{"compound": "Sr2Cr3O8", "space_group": "C2/m", "method": "PBE+U", "largest single-site spin moment (m_max) [μB]": 2.230}
{"compound": "AgCrZrS4", "space_group": "P2/m", "system": "cell parameters taken from AgCrZrSe4", "method": "r2SCAN meta-GGA", "largest single-site spin moment (m_max) [μB]": 3.087}
{"compound": "HfVN2", "space_group": "R3m", "method": "rVV10", "remark": "doubtful: differences from other cells or methods may come from unequal k-meshes, smearings or other settings", "largest single-site spin moment (m_max) [μB]": 1.254}
{"compound": "Na2VO3", "space_group": "Cmc21", "system": "cell parameters taken from Na2SiO3", "method": "GGA-PBE", "largest single-site spin moment (m_max) [μB]": 1.065}
{"compound": "VSSe", "system": "sheet, biaxially strained in plane by +1%", "method": "PW91", "largest single-site spin moment (m_max) [μB]": 0.907}
{"compound": "EuPtCl4", "space_group": "Pbcn", "method": "PBE+U", "largest single-site spin moment (m_max) [μB]": 6.740}
{"compound": "Na2MnGe3O9", "space_group": "P63/m", "method": "r2SCAN meta-GGA", "largest single-site spin moment (m_max) [μB]": 2.880}
{"compound": "spinel cobalt chromite", "method": "GGA-PBEsol", "largest single-site spin moment (m_max) [μB]": 2.316}
{"compound": "BaSrV3O9", "space_group": "Cc", "method": "r2SCAN meta-GGA", "largest single-site spin moment (m_max) [μB]": 1.000}
{"compound": "V2SeO6", "space_group": "P42/mnm", "method": "PBE+U", "largest single-site spin moment (m_max) [μB]": 1.080}
{"compound": "WMoSe4", "space_group": "P-3m1", "system": "neutral Mo-site vacancy, 36-atom supercell", "method": "DFT-LDA", "largest single-site spin moment (m_max) [μB]": 0.000}
{"compound": "rhombohedral LaFeO3", "space_group": "R-3c", "method": "WC", "largest single-site spin moment (m_max) [μB]": 3.524, "measured": "LaFeO3 (orthorhombic perovskite, Pnma): ordered moment = 4.6 μB (for Fe)"}